DFT results

[DFT (r2SCAN)] Co12 Fe3 W2 Y2 (space group R-3m, no. 166): volume = 13.2 Å³ per atom
[DFT (r2SCAN)] La2 Ni1 Pa1 S5 (space group Cmc21, no. 36): volume = 21.9 Å³ per atom
[r2SCAN+U] YVxMn1−xO3 (x = 0.5) (space group Pnma, no. 62), substitutionally disordered alloy: volume = 11.3 Å³ per atom
[DFT (r2SCAN)] CsLaSe2 (space group P-3m1): volume = 36.8 Å³ per atom
[DFT (r2SCAN)] Mg2 Pt9 V1 (space group P4/mmm, no. 123): volume = 15.0 Å³ per atom
[DFT (r2SCAN)] Ag1 Cu2 Zn4 (space group C2/m, no. 12): volume = 13.9 Å³ per atom
[rVV10] P1 Sb1 Se1 (space group P4/nmm, no. 129): volume = 23.9 Å³ per atom
[hybrid DFT (HSE06)] Sr3WO6 (tristrontium tungstate) (space group P21/c, no. 14): volume = 14.7 Å³ per atom
[BLYP+D3(BJ)-ATM] BeZn3Te4 (space group P-43m), -3% biaxial strain in the (001) plane: volume = 25.7 Å³ per atom
[DFT (r2SCAN)] P2 Pt1 Sr8 (space group C2/m, no. 12): volume = 40.1 Å³ per atom
[MACE-MPA-0 (machine-learned potential)] CdSiPSb (space group I212121): volume = 26.1 Å³ per atom
[r2SCAN+rVV10] O7 Ru2 Zr1 (space group P21, no. 4): volume = 10.8 Å³ per atom
[DFT (r2SCAN)] K1 Na1 O12 V2 W2 (space group Pc, no. 7): volume = 14.8 Å³ per atom
[hybrid DFT (HSE06)] CaZnO2 (space group Cmcm): volume = 12.4 Å³ per atom
[r2SCAN+rVV10] In2 Ir1 Li1 (space group Fm-3m, no. 225): volume = 16.8 Å³ per atom [expt.: volume = 16.88 Å³/atom (diffraction)]
[r2SCAN+rVV10] Ag1 Al1 Cd1 Te3 (space group Cm, no. 8): volume = 31.7 Å³ per atom
[DFT (r2SCAN)] Mg2Ge (space group Pnma), -0.8% biaxial strain in the (001) plane: volume = 19.6 Å³ per atom
[r2SCAN+rVV10] C4H16Cl4N2O2Pd (space group P21/c, no. 14): volume = 10.2 Å³ per atom [expt.: volume = 10.51 Å³/atom (100 K, diffraction)]
[GFN1-xTB (tight binding)] C2 N3 Si1 Ti4 (space group R3m, no. 160): volume = 8.8 Å³ per atom
[hybrid DFT (HSE06)] Hg1 Mg3 Te6 Zn2 (space group P3m1, no. 156): volume = 32.4 Å³ per atom
[DFT (r2SCAN)] Mn7 Ti5 (space group P-3m1, no. 164), without spin polarization: volume = 12.9 Å³ per atom
[DFT (r2SCAN)] Na2ThNpN4 (space group P2/m): volume = 15.6 Å³ per atom
[MACE-MPA-0+D3(BJ) (machine-learned potential)] Hf1 O6 Sc1 Ta1 (space group P42nm, no. 102): volume = 12.2 Å³ per atom
[DFT (r2SCAN)] Sn2 Sr1 Zn2 (space group I4/mmm, no. 139): volume = 24.2 Å³ per atom
[DFT (r2SCAN)] GaSiPN4 (space group I212121): volume = 9.9 Å³ per atom
[DFT (r2SCAN)] Cu2 Ga3 Mn7 (space group Immm, no. 71): volume = 14.2 Å³ per atom
[DFT (r2SCAN)] Ir1 Ni3 (space group P63/mmc, no. 194): volume = 11.6 Å³ per atom
[DFT (r2SCAN)] F8 Hf1 Li2 Pb1 (space group I-4, no. 82): volume = 12.4 Å³ per atom
[DFT-PBEsol] MgRhN (space group P4/mmm): volume = 12.1 Å³ per atom
[BLYP] Cs1 Cu2 I3 (space group Cmcm, no. 63) (remark: it relaxed far from the starting structure): volume = 43.3 Å³ per atom [expt.: volume = 34.94 Å³/atom (diffraction)]
[DFT-PBEsol] Ca1 Co1 Ge1 (space group P4/nmm, no. 129): volume = 18.3 Å³ per atom
[DFT (r2SCAN)] CaRhCuGe2 (space group I-4m2): volume = 17.6 Å³ per atom